Calculated properties

## tetragonal indium aluminum phosphide (InAl₂P₃) [I4̄m2], at 6 GPa
PET-OMAD-S (machine-learned potential) results
V/N: 20.5 Å³ per atom

## InGa2P2As [I-4m2], at 1 GPa
GFN1-xTB (tight binding) results
V/N: 23.3 Å³ per atom

## tetragonal Rh-Cu-Ga compound RhCuGa₂ [I4̄m2]
DFT (r2SCAN) results
V/N: 13.4 Å³ per atom

## Mg3WP4 [Pca21]
r2SCAN+rVV10 results
V/N: 18.9 Å³ per atom

## monoclinic SnO(SeO₄) [C2/c]
r2SCAN+rVV10 results
V/N: 14.0 Å³ per atom

## monoclinic Ca-Pd-Ag compound Ca₃PdAg₃ [C2/m]
DFT (r2SCAN) results
V/N: 24.4 Å³ per atom

## cubic Mg-Co-In compound MgCo₄In [F4̄3m]
DFT (r2SCAN) results
V/N: 13.7 Å³ per atom

## zincochromite (zinc chromite)
B3LYP results
V/N: 10.6 Å³ per atom
measured: volume 10.32 Å³/atom (298 K, diffraction)

## triclinic Zn(O₂)Cl₂ [P1̄]
r2SCAN+rVV10 results
V/N: 19.4 Å³ per atom

## tetragonal scandium chromium silicide (Sc₂Cr₃Si₄) [P4₁2₁2]
DFT (r2SCAN) results
V/N: 14.5 Å³ per atom

## tetragonal lanthanum titanium nickel arsenide (LaTiNiAs₂) [I4̄m2]
DFT (r2SCAN) results
V/N: 19.5 Å³ per atom

## chalcopyrite CuBTe₂
DFT (r2SCAN) results
V/N: 21.6 Å³ per atom

## Sr2SnWO6 [P-3]
DFT (r2SCAN) results
V/N: 15.4 Å³ per atom

## alpha-CF4 [C2/c], at 4 GPa
PET-OMAD-S+D3(BJ) (machine-learned potential) results
V/N: 10.4 Å³ per atom
measured: CF4 (C2/c) at ambient pressure: volume 13.28 Å³/atom (diffraction)

## rhombohedral CsAcTeSe [R3m], -0.5% axial strain in the [112̄0] direction
DFT (PBEsol) results
V/N: 40.7 Å³ per atom

## monoclinic CoAsO₄ [C2/m], biaxially strained by +2.4% in the (100) plane
r2SCAN+D3(BJ) results
V/N: 10.6 Å³ per atom

## rhombohedral ZnO (zinc(II) oxide) [R3m]
MACE-MPA-0 (machine-learned potential) results
V/N: 12.4 Å³ per atom
measured: ZnO (P63mc): volume 11.90 Å³/atom (298 K, diffraction)

## delafossite copper scandium oxide [R3̄m]
hybrid DFT (HSE06) results
V/N: 12.8 Å³ per atom
measured: volume 12.75 Å³/atom (diffraction)

## KNa2PuCl6 [R3]
r2SCAN+rVV10 results
V/N: 28.0 Å³ per atom

## RbCdIrCl6 [P312]
r2SCAN+rVV10 results
V/N: 29.0 Å³ per atom

## trigonal Hf-Zr-Ru compound Hf₂ZrRu₃ [P3̄m1]
DFT (r2SCAN) results
V/N: 17.0 Å³ per atom

## hexagonal Ti₂SiN [P6₃/mmc]
DFT (r2SCAN) results
V/N: 12.2 Å³ per atom

## monoclinic tetrathiafulvalene (C₆H₄S₄)
rVV10 results
V/N: 13.6 Å³ per atom
measured: volume 14.38 Å³/atom (290 K, diffraction)

## orthorhombic AlB₃C₃N₂ [Aem2]
DFT (r2SCAN) results
V/N: 14.3 Å³ per atom